Computed values

V (Im-3m), -1.5% uniaxial strain along [111] | AM05 | volume: 12.9 Å^3/atom [expt.: unstrained V (Im-3m): volume = 13.73 Å³/atom (diffraction)]